First-principles data

Q: What does r²SCAN give for yttrium dititanate (Y2Ti2O7) (#4)?
A: The electron effective mass along a is 2.0 m0 and the electron effective mass along b is 3.6 m0.

Task: estimate the r²SCAN result for Cu3Sn (#194).
Answer: shear modulus 45 GPa and Young's modulus E 119 GPa
Measurements on Cu3Sn (Cmcm) find a Young's modulus of 123.2 GPa (by the pulse-echo method). Measurements on Cu3Sn (Pmmn) find a shear modulus of 46.7 GPa (ultrasonic pulse-echo).